We ran GGA-PBEsol on silver subfluoride (Ag2F) (P-3m1) (-1% uniaxial strain along [1-100]) and found that its lowest ω_opt(Γ) (< 0 if imaginary) is 78.72 cm^-1, its λep is 0.268 and its electronic mean free path at T = 300 K is 17.22 nm.
When cubic Na2S is calculated with GGA-PBEsol, the lowest ω_opt(Γ) (< 0 if imaginary) is 185.4 cm^-1, the mean κ_lat (T = 300 K) is 6.052 W/(m·K) and the mean phonon thermal conductivity κph at 300 K, excluding phonon-isotope scattering is 6.070 W/(m·K).
We ran PBE+D3(BJ) on Al4TeSe2S (P3m1) and found that its lowest ω_opt(Γ) (< 0 if imaginary) is 22.74 cm^-1.
When fluorite-type LuH2 (Fm-3m, No. 225) ((001)-plane biaxial strain: +2.25%) is calculated with r²SCAN, the lowest ω_opt(Γ) (< 0 if imaginary) is 935.7 cm^-1, the phonon-induced electrical resistivity parallel to the basal plane at 300 K is 14.84 μΩ cm, the phonon-limited resistivity along the c axis at 300 K is 15.58 μΩ cm, the λep is 0.348 and the electronic mean free path at T = 300 K is 9.468 nm. When unstrained LuH2 (cubic fluorite, Fm-3m) is measured, the resistivity is 9.3 μΩ cm (295 K, four-probe resistivity).
When Ga3InTe4 (P3m1, No. 156) is calculated with PET-OMat-S+D3(BJ) (machine-learned potential), the lowest ω_opt(Γ) (< 0 if imaginary) is 19.93 cm^-1.
We ran PET-MAD-S 1.6 (machine-learned potential) on AlB2-type ScB2 (P6/mmm) (at 1.5 GPa) and found that its lowest ω_opt(Γ) (< 0 if imaginary) is 428.9 cm^-1.
When alpha-MoB2 (P6/mmm) (at 5 GPa) is calculated with PET-OMAD-S (machine-learned potential), the lowest ω_opt(Γ) (< 0 if imaginary) is 318.5 cm^-1.
We ran GGA-PBE on AlBN2 (P3m1, No. 156) and found that its lowest ω_opt(Γ) (< 0 if imaginary) is 304.1 cm^-1 and its ε∞ (isotropic average) is 4.912.
We ran EAM (force field) on Al5Ag (P2/m, No. 10) and found that its lowest ω_opt(Γ) (< 0 if imaginary) is 80.02 cm^-1.
When LaOCl (P4/nmm, No. 129) (pressure: 4.5 GPa) is calculated with GGA-PBEsol, the lowest ω_opt(Γ) (< 0 if imaginary) is 126.0 cm^-1, the mean κ_lat (T = 300 K) is 8.545 W/(m·K), the phonon thermal conductivity perpendicular to the c-axis at 300 K is 10.67 W/(m·K), the c-axis phonon thermal conductivity κph at T = 300 K is 4.305 W/(m·K) and the mean phonon thermal conductivity κph at 300 K, excluding phonon-isotope scattering is 8.668 W/(m·K).
When 3C-SiC (F-43m, No. 216) ((001)-plane biaxial strain: -0.5%) is calculated with GGA-PBEsol, the lowest ω_opt(Γ) (< 0 if imaginary) is 793.1 cm^-1.
We ran GGA-PBEsol on hexagonal close-packed Sn and found that its lowest ω_opt(Γ) (< 0 if imaginary) is 36.29 cm^-1.
We ran GGA-PBEsol on MgCdHgS3 (P3m1) and found that its lowest ω_opt(Γ) (< 0 if imaginary) is 29.10 cm^-1.
When NaBrF6 (R-3) is calculated with SevenNet-l3i5 (machine-learned potential), the lowest ω_opt(Γ) (< 0 if imaginary) is -45.04 cm^-1.
When BAs (Fmm2) is calculated with GFN1-xTB (tight binding), the lowest ω_opt(Γ) (< 0 if imaginary) is -200.5 cm^-1.
When TaHfC2 (P4/nmm, No. 129) is calculated with r²SCAN, the lowest ω_opt(Γ) (< 0 if imaginary) is 113.4 cm^-1.